Computed values

crystal & space group & functional & result & experimental value \\
\hline
Sr3ZnPtO6 & R-3c & r2SCAN & volume 14 Å³/atom & volume = 13.65 Å³/atom (293 K, diffraction) \\
Si2P4O3F2 & P2_1 & r2SCAN+rVV10 & density 2.38 g/cm³; energy above competing phases 25 meV/atom; cohesive energy 5.10 eV/atom & - \\
InAlPAs & Pm & HSE03 & calculated band gap 1.4 eV & - \\
SrPd2P2 (110) surface & I4/mmm & PBE & work function 3.4 eV & - \\